{"compound": "ordered Hf0.5Ti0.5SeTe", "system": "isolated sheet, -1.2% in-plane uniaxial strain perpendicular to the shortest lattice vector", "method": "PBE", "calculated VBM–CBM gap [eV]": 0.00}
{"compound": "As8O13", "space_group": "R-3m", "method": "HSE06", "calculated VBM–CBM gap [eV]": 5.06}
{"compound": "zincblende BP", "space_group": "F-43m, No. 216", "method": "GW (G₀W₀@PBE)", "calculated VBM–CBM gap [eV]": 1.92, "expt.": "band gap 2.0 eV (300 K)"}
{"compound": "γ-CuI", "method": "PBEsol", "calculated VBM–CBM gap [eV]": 1.18, "expt.": "band gap 3.1 eV (zincblende)"}
{"compound": "zincblende BAs", "system": "+3% isotropic strain within the (001) plane", "method": "GW (G₀W₀@PBE)", "calculated VBM–CBM gap [eV]": 1.16, "expt.": "unstrained BAs (zincblende, F-43m): band gap 1.82 eV"}
{"compound": "monoclinic LiCa2Ir2", "space_group": "C2/c, No. 15", "method": "r2SCAN", "calculated VBM–CBM gap [eV]": 0.00}
{"compound": "rhombohedral CoAl3O6", "space_group": "R3, No. 146", "method": "HSE06", "calculated VBM–CBM gap [eV]": 4.77}
{"compound": "orthorhombic CrTi2HfN4", "space_group": "Pmmm, No. 47", "system": "+1% isotropic strain within the (001) plane", "method": "rVV10", "calculated VBM–CBM gap [eV]": 0.00}